DFT results

Within r²SCAN, Ni₁₂SiB₅ in Immm is found to have a V/N of 9.0 Å3/atom.
Within BEEF-vdW, ordered Mg₀.₅Hg₀.₂₅Zn₀.₂₅Te in P-4m2 is found to have a V/N of 34.5 Å3/atom.
intermetallic VW₃ in P4/mmm was studied in MACE-MPA-0 (machine-learned potential), where its V/N equals 15.5 Å3/atom.
Cu₃ClI₂ in Imm2 was studied in PBEsol, where its V/N equals 23.8 Å3/atom.
ordered Hf₀.₅Ti₀.₅C in R-3m was studied in r²SCAN, where its V/N equals 11.3 Å3/atom.
the zinc gallium aluminum arsenide ZnGa₃Al₂As₆ in P-4m2 was studied in r²SCAN, where its V/N equals 22.7 Å3/atom.
Within r²SCAN, intermetallic Co₁₅Ru₁₅In₂Al₂₈ in P4/mmm is found to have a V/N of 12.6 Å3/atom.
Mg3NSb in Pm-3m was studied in HSE06, where its V/N equals 16.3 Å3/atom.
Within r²SCAN, the yttrium nickel nitride Y₂NiN₂ in I4/mmm is found to have a V/N of 14.3 Å3/atom.
Within PBEsol, Ni₃Cr₃Ca₂SrP₆ in F222 (P = 6 GPa) is found to have a V/N of 14.3 Å3/atom.
Within r2SCAN+rVV10, the rubidium bismuth oxide Rb₇BiO₂ in Cmmm is found to have a V/N of 35.7 Å3/atom.
rutile tin dioxide was studied in PBEsol, where its V/N equals 12.2 Å3/atom. Experiment gives it a volume of 11.91 Å³/atom (diffraction).